{"formula": "BaCrLaO4", "sg": "I4mm, tetragonal", "xc": "r²SCAN+U", "Ba 5p electron count per atom (filled states)": 5.8, "occupied Ba 5p band centre relative to the VBM [eV]": -10.93, "La 5d electron count per atom (filled states)": 1.2, "occupied La 5d band centre relative to the VBM [eV]": -2.97, "La 4f electron count per atom (filled states)": 0.2, "occupied La 4f band centre relative to the VBM [eV]": -2.20}
{"formula": "AlGa3P4", "sg": "I-42m, tetragonal", "case": "CB electrons", "xc": "r²SCAN with spin–orbit coupling", "Seebeck coefficient at 600 K and a carrier concentration of 1e+18 cm⁻³ [μV K⁻¹]": -618, "Seebeck coefficient at 600 K and a carrier concentration of 1e+19 cm⁻³ [μV K⁻¹]": -420, "Seebeck coefficient at 600 K and a carrier concentration of 1e+20 cm⁻³ [μV K⁻¹]": -230, "Seebeck coefficient at 600 K and a carrier concentration of 1e+21 cm⁻³ [μV K⁻¹]": -87}
{"formula": "P-3m1 PtS2(0001) on Fd-3m ZnAl2S4(111)", "xc": "r²SCAN+rVV10 with HSE06 band edges", "valence-band edge of PtS2 above that of ZnAl2S4 [eV]": -0.02, "conduction-band edge of PtS2 above that of ZnAl2S4 [eV]": -2.24}
{"formula": "FeIrCuGa", "sg": "F-43m", "xc": "r²SCAN", "volume [Å3/atom]": 13.1}
{"formula": "AcCl6CsTl2", "sg": "R3, rhombohedral", "xc": "r²SCAN+rVV10", "volume [Å3/atom]": 36.5}
{"formula": "AlGaSe4Sr", "sg": "P4/nbm, tetragonal", "xc": "r²SCAN+rVV10", "average electron effective mass [m₀]": 0.33}
{"formula": "Cu3Sn", "sg": "P63/mmc, hexagonal", "case": "biaxially strained by +1.5% in the (11-20) plane", "expt.": "unstrained Cu3Sn (Cmcm): volume 14.29 Å³/atom (293 K, diffraction)", "xc": "HSE", "volume [Å3/atom]": 14.7}
{"formula": "YScO3", "sg": "P63cm", "expt.": "YScO3 (amorphous): static permittivity 17 (film)", "xc": "r²SCAN", "low-frequency dielectric constant": 15.1}
{"formula": "In8NiTe6", "sg": "Fm-3m, cubic", "xc": "r²SCAN", "formation energy [eV atom⁻¹]": -0.23}
{"formula": "Ca3LaTe4", "sg": "Cmmm, orthorhombic", "xc": "PET-OMAD-S (machine-learned potential)", "formation energy [eV atom⁻¹]": -1.57}
{"formula": "Pd2B(110) on a monoclinic ZrO2(11-1) substrate", "xc": "r²SCAN+rVV10", "remark": "this method failed a lab check: work of separation", "work of separation [J m⁻²]": 0.95}
{"formula": "Ag2LuY3", "sg": "P4/mmm, tetragonal", "xc": "MACE-MPA-0 (machine-learned potential)", "Hill shear modulus [GPa]": 25.11, "Hill-averaged Young's modulus [GPa]": 63.54, "elastic stiffness coefficient c11 [GPa]": 81.48, "elastic stiffness coefficient c12 [GPa]": 26.58, "elastic stiffness coefficient c13 [GPa]": 34.68, "elastic stiffness coefficient c33 [GPa]": 54.98}
{"formula": "MgMo2O10P2", "sg": "P1, triclinic", "xc": "r²SCAN+U shifted to the HSE06 gap", "static refractive index n(0)": 2.11, "high-frequency dielectric constant": 4.44, "RI at 589 nm": 2.08, "long-wavelength refractive-index anisotropy": 0.760, "Δn at 589 nm": 0.359, "direct absorption edge (α = 1 μm⁻¹) [eV]": 1.97}
{"formula": "Cs2Cu4La4S9", "sg": "C2/m, monoclinic", "xc": "r²SCAN+rVV10", "calculated smallest valence-to-conduction band separation at the same k-point [eV]": 0.83}
{"formula": "FeHMnO3", "sg": "Pnnm, orthorhombic", "xc": "r²SCAN+U+rVV10", "ρ_calc [g cm⁻³]": 4.61, "E_hull (compound itself excluded from the hull) [meV/atom]": 51}
{"formula": "PrPt3B", "sg": "P4mm", "xc": "r²SCAN", "free-carrier plasma frequency [eV]": 3.74, "vF,rms [×10⁵ m/s]": 8.67, "resistivity–mean free path product (ρλ) [×10⁻¹⁶ Ω m²]": 30.8, "smallest intraband plasma frequency [eV]": 3.71, "largest intraband plasma frequency [eV]": 3.78, "figure of merit ρλ along the optimal transport axis [×10⁻¹⁶ Ω m²]": 29.5}
{"formula": "Hf2CdC", "sg": "Cmcm", "xc": "r²SCAN", "volume [Å3/atom]": 17.0}
{"formula": "CrN3Ti2", "sg": "I4/mmm, tetragonal", "case": "biaxially strained by -2.25% in the (001) plane", "xc": "PBEsol+DMFT", "calculated Eg [eV]": 0.00}
{"formula": "CaGa2N4Si", "sg": "I-42m, tetragonal", "xc": "HSE", "calculated smallest valence-to-conduction band separation at the same k-point [eV]": 3.47, "calculated band gap in the presence of spin-orbit coupling [eV]": 3.11}
{"formula": "Li2O(111) on an Al4C3(0001) substrate", "xc": "r²SCAN+rVV10", "work of separation [J m⁻²]": 1.73, "shortest interatomic distance across the interface [Å]": 2.02, "interface dipole potential [eV]": -3.21}
{"formula": "Na2Ti6O13 (disodium hexatitanate)", "sg": "C2/m, monoclinic", "case": "evaluated at temperature T = 300 K", "xc": "r²SCAN", "third- to second-order force ratio F3/F2 in percent at classical thermal displacements": 15, "percent of heat-carrying phonon scattering due to four-phonon processes": 18, "percentage of lattice thermal conductivity from wave-like tunnelling": 41}
{"formula": "AgCaF4", "sg": "I41/a, tetragonal", "xc": "r²SCAN shifted to the HSE06 gap", "real part of the refractive index at 589 nm with the electric field perpendicular to c": 1.81, "n (E ∥ c, λ = 589 nm)": 1.57}
{"formula": "Cr2MnSi", "sg": "Immm", "xc": "r²SCAN with spin–orbit coupling", "MAE density [MJ/m³]": 0.39, "magnetocrystalline anisotropy energy [meV per magnetic atom]": 0.054}
{"formula": "HfN4Sc2Zr", "sg": "P2/m, monoclinic", "xc": "r²SCAN", "Zr NQCC (absolute value) [MHz]": 1.93, "max. NQR freq. (Zr) [MHz]": 0.566}
{"formula": "Fe2IrSi", "sg": "F-43m, cubic", "xc": "r²SCAN", "ρ_calc [g cm⁻³]": 11.3}
{"formula": "C8H13NO2", "sg": "P21", "xc": "r²SCAN+rVV10", "elastic modulus c44 [GPa]": 9.6, "elastic modulus c55 [GPa]": 6.1, "elastic modulus c66 [GPa]": 3.0, "elastic modulus c15 [GPa]": -2.0, "elastic modulus c25 [GPa]": 1.8, "elastic modulus c35 [GPa]": -0.7}
{"formula": "Al3Au2Hf2PtZr", "sg": "Amm2, orthorhombic", "xc": "r²SCAN", "density of states at the Fermi level [per eV per atom]": 0.30}
{"formula": "L12 Au3Cu", "case": "Au-site Ta, on 1 of 24 sublattice sites", "xc": "HSE", "substitution energy E_sub [eV]": 0.85}
{"formula": "YHfAg6", "sg": "Pmm2", "xc": "r²SCAN", "distance between nearest silver atoms [Å]": 2.84, "closest Hf–Ag contact distance [Å]": 2.90, "closest Y–Ag contact distance [Å]": 2.99}
{"formula": "IrMg3Zn2", "sg": "P2/m, monoclinic", "xc": "r²SCAN", "reflectance at 450 nm [%]": 64, "reflectance at 550 nm [%]": 70, "reflectance at 633 nm [%]": 72, "reflectance at 650 nm [%]": 72}
{"formula": "HfPt6Ag", "sg": "Amm2", "xc": "GGA-PBEsol", "density of states within about 0.4 eV of the Fermi energy [states/eV per atom]": 0.776, "total-energy difference E − E(ordered P4/mmm) [meV/atom]": 9.971}
{"formula": "AsSbSiZn", "sg": "I212121, orthorhombic", "xc": "GGA-PBEsol", "volume [Å3/atom]": 24.2}